crystal  symmetry  system  observed  theory  cell volume per atom [Å3/atom]
MoRu$_3$  P-6m2  -  -  DFT-PBEsol  13.8
GaBP$_2$  P-4m2  -  -  PW91  16.1
MoAg  P4/nmm  -  -  DFT (r2SCAN)  16.7
zinc-blende CdS  -  +2% equibiaxial strain in (111)  unstrained CdS (F-43m): volume 24.81 Å³/atom (diffraction)  MACE-MPA-0 (machine-learned potential)  26.9
2H-SiC  P6$_3$mc  +0.8% equibiaxial strain in (0001)  unstrained SiC (P63mc): volume 10.34 Å³/atom (diffraction)  Tersoff (force field)  10.5
Cs2TlInF6  Fm-3m  -  -  hybrid DFT (HSE06)  21.8
KCu$_2$S$_2$  I4/mmm  -  -  DFT (r2SCAN)  19.2
FeWCl$_6$  P2  -  -  r²SCAN+U+rVV10  22.6
LaFeC$_2$  Amm2  -  -  DFT (r2SCAN)  14.3
rock-salt CaSe  Fm-3m  external pressure of 4 GPa  -  DFT-PBEsol  23.6
LuSF  R-3m  -  volume 18.72 Å³/atom (diffraction)  DFT (r2SCAN)  18.3
K3SbS4  Cmc21  -  volume 29.12 Å³/atom (diffraction)  DFT (r2SCAN)  29.4
Li16Nd5S4Cl23  F-43m  -  -  r²SCAN+rVV10  22.2
Pd$_4$Be$_3$  I4/mmm  -  -  DFT (r2SCAN)  11.7
Na$_2$NiCl$_6$  Fm-3m  -  -  r²SCAN+rVV10  21.8
ScSiCl  P4/nmm  -  -  DFT (r2SCAN)  19.2
C15 ZrMo2  Fd-3m  -1.2% biaxial strain in the (001) plane  unstrained ZrMo2 (Fd-3m): volume 18.20 Å³/atom (diffraction)  EAM (force field)  17.9
Ba3Zn3(TeO6)(PO4)2  P321  -  volume 14.28 Å³/atom (293 K, diffraction)  hybrid DFT (HSE06)  14.5
Gd$_3$TiBi$_5$  P6$_3$/mcm  -  -  r²SCAN+rVV10  27.3
rutile GeO$_2$  P4$_2$/mnm  -2.4% equibiaxial strain in (001)  unstrained GeO2 (P42/mnm): volume 9.21 Å³/atom (diffraction)  rigid-ion Morse (force field)  9.1
HfPdSi  F-43m  -  HfPdSi (Pnma): volume 16.05 Å³/atom (diffraction)  DFT-PBEsol  18.0
Cs$_2$WO$_4$  Pnma  -  -  DFT (r2SCAN)  23.5
Sc$_2$OsZn  Fm-3m  -  -  DFT (r2SCAN)  17.2
Sc2AlN3  Immm  -  -  DFT (LDA)  10.1